With r2SCAN, we obtain for LaOSbZn (No. 166) an electric field gradient (EFG) Vzz at oxygen nuclei of -2.16 ×10²¹ V/m², an electric field gradient asymmetry η at the oxygen nucleus of 0.00, a magnitude of CQ(O) of 1.34 MHz and a highest nuclear quadrupole resonance frequency of oxygen of 0.402 MHz.
With r2SCAN, we obtain for MgN2SrZn (No. 156) (remark: without LO-TO splitting) a maximum zone-center phonon frequency (no LO-TO splitting) of 489 1/cm.
With PBEsol + spin-orbit coupling, we obtain for indium bismuthide (No. 129) an intrinsic resistivity at 300 K of 78.0 μΩ cm. In the lab, it shows a resistivity of 100 μΩ cm.
With r2SCAN, we obtain for ZrTi2In4 (I4/mmm) a CIELAB lightness of 75, a colour parameter a* of -1, a b* (CIELAB color) of 8 and a chroma in the CIE L*a*b* colour space of 8.
With r2SCAN, we obtain for cesium chlorate (No. 160) a Cs 5p orbital occupancy per atom of 6.0, a centroid of the occupied Cs 5p PDOS (E_VBM = 0) of -5.86 eV, a Cl 3p orbital occupancy per atom of 2.4, a centroid of the occupied Cl 3p PDOS (E_VBM = 0) of -6.64 eV, an O 2p orbital occupancy per atom of 4.8 and a centroid of the occupied O 2p PDOS (E_VBM = 0) of -2.58 eV.
With r2SCAN, we obtain for B3NiW3 (No. 63) a bulk modulus B of 352 GPa.
Calculations on a neutral Ge vacancy defect (VGe) (site 1 of 2) in Ge2Si3Sn5 (No. 44) (30 atoms per supercell) with r2SCAN+D3(BJ)-ATM yield an electronic density of states near the Fermi level (within about 0.4 eV) of 0.193 states/eV per atom.
With r2SCAN, we obtain for Al3Hf2MnTi (No. 183) (remark: doubtful) a volume per atom of 17.3 Å^3/atom.
Calculations on CoSiTa4 (No. 97) with PBEsol yield a softest optical mode frequency at q = 0 (negative if unstable) of 90.68 1/cm, a ρab (phonon-limited, 300 K) of 70.37 μΩ cm, a phonon-limited electrical resistivity ρc at 300 K of 71.54 μΩ cm, an electron-phonon coupling constant λ of 0.589 and an electron mean free path λ (300 K) of 2.142 nm. As measured, CoSiTa4 (P4/mcc) has an electron–phonon coupling constant of 0.51 (polycrystal, by McMillan's formula, inverted McMillan equation from Tc and calorimetric Debye temperature).
Calculations on CrRh8 (No. 139) with r2SCAN yield a normalized volume derivative of the magnetic moment, (V/M)(dM/dV) of 3.43 and a bulk modulus −V(∂P/∂V) of 251 GPa.
Calculations on Br6Fr2Pa (No. 225) with r2SCAN+rVV10 yield an average electron effective mass of 8.20 m_0.
Calculations on the 99Ru Mössbauer spectrum of Sc3RuPt2Ge3 (Amm2) with r2SCAN yield an isomer shift at Ru nuclei with respect to a metallic Ru absorber of -0.42 mm/s, a quadrupolar coupling constant at the Ru nucleus of -0.08 mm/s, an electric field gradient (EFG) Vzz at ruthenium nuclei of -1.04 ×10²¹ V/m² and an electric field gradient asymmetry η at the ruthenium nucleus of 0.29.
Calculations on mobile holes (h⁺) in BeO4Y2 (No. 62) with r2SCAN + spin-orbit coupling yield a maximum S²σ/τ at 300 K of 6.8 ×10¹⁰ W/(m K² s), a maximum S²σ/τ at 600 K of 15 ×10¹⁰ W/(m K² s) and a maximum S²σ/τ at 900 K of 19 ×10¹⁰ W/(m K² s).
Calculations on Zr on the Y site (ZrY) in hexagonal yttrium oxysulfide with r2SCAN with HSE06 band edges yield a number of unpaired electrons in the +1 charge state of 0.00, a number of unpaired electrons in the 0 charge state of 1 and a number of unpaired electrons in the -1 charge state of 0.00.
Calculations on Cs3S3Sb (No. 198) with r2SCAN+rVV10 yield an E_hull of 0.0 meV per atom, an atomization energy per atom of 3.24 eV/atom, a theoretical density of 3.84 g/cm³ and a ΔEf with SOC of -1.191 eV/atom.
With r2SCAN, we obtain for ScAl3 (R-3m) an average Bader charge of Sc of 1.29 e and an average Bader charge of Al of -0.43 e.